First-principles data

Q: What does DFT-PBEsol give for C1 V1 Zr1 (space group #12) (using the ZrTiC cell parameters)?
A: The electron-phonon coupling constant λ is 0.393 and the electron mean free path λ (300 K) is 3.149 nm.

Q: What does DFT-r2SCAN give for NiSbSe (space group Pmn21) (on the lattice of CuSbSe)?
A: The electron-phonon coupling constant λ is 0.374 and the electron mean free path λ (300 K) is 5.811 nm.

Task: estimate the DFT-PBEsol result for V (space group #229).
Answer: electron-phonon coupling constant λ 1.575 and electron mean free path λ (300 K) 1.598 nm
When it is measured, the electron–phonon coupling constant is 0.6 (empirical, from tunnelling, Tc and specific heat).

Task: estimate the DFT-r2SCAN result for Au1 Hf1 Zn2 (space group #216).
Answer: electron-phonon coupling constant λ 0.682 and electron mean free path λ (300 K) 4.436 nm

Q: What does DFT-r2SCAN give for Au1 Ca2 Zn3 (space group #8)?
A: The electron-phonon coupling constant λ is 0.447 and the electron mean free path λ (300 K) is 5.680 nm.

Task: estimate the DFT-PBEsol result for Mo (space group Im-3m).
Answer: electron-phonon coupling constant λ 0.427 and electron mean free path λ (300 K) 12.76 nm
In experiments on it, the electron–phonon coupling constant is 0.41 (by McMillan's formula, inverted McMillan formula from Tc and the Debye temperature).

Task: estimate the DFT-r2SCAN result for MgRuZn (space group Imma).
Answer: electron-phonon coupling constant λ 0.446 and electron mean free path λ (300 K) 7.770 nm

Task: estimate the DFT-r2SCAN result for NbZrTa2N4 (space group Pmm2) (on the lattice of HfZrTa2N4).
Answer: electron-phonon coupling constant λ 0.434 and electron mean free path λ (300 K) 5.266 nm

Task: estimate the DFT-r2SCAN result for Cu1 Hf1 Pd1 Pt1 (space group #47).
Answer: electron-phonon coupling constant λ 0.493 and electron mean free path λ (300 K) 4.019 nm

Task: estimate the DFT-r2SCAN result for Al1 Cu1 (space group #11).
Answer: electron-phonon coupling constant λ 0.307 and electron mean free path λ (300 K) 19.13 nm

Q: What does DFT-r2SCAN give for Sc2TiN3 (space group Immm)?
A: The electron-phonon coupling constant λ is 0.397 and the electron mean free path λ (300 K) is 7.989 nm.

Task: estimate the DFT-r2SCAN result for rock-salt ZrN (space group Fm-3m) (+0.8% biaxial strain in the (110) plane).
Answer: electron-phonon coupling constant λ 0.863 and electron mean free path λ (300 K) 4.574 nm
When unstrained ZrN (Fm-3m) is measured, the electron–phonon coupling constant is 0.6266 (by McMillan's formula).

Task: estimate the DFT-PBEsol result for Rh1 V1 (space group #65).
Answer: electron-phonon coupling constant λ 0.307 and electron mean free path λ (300 K) 6.769 nm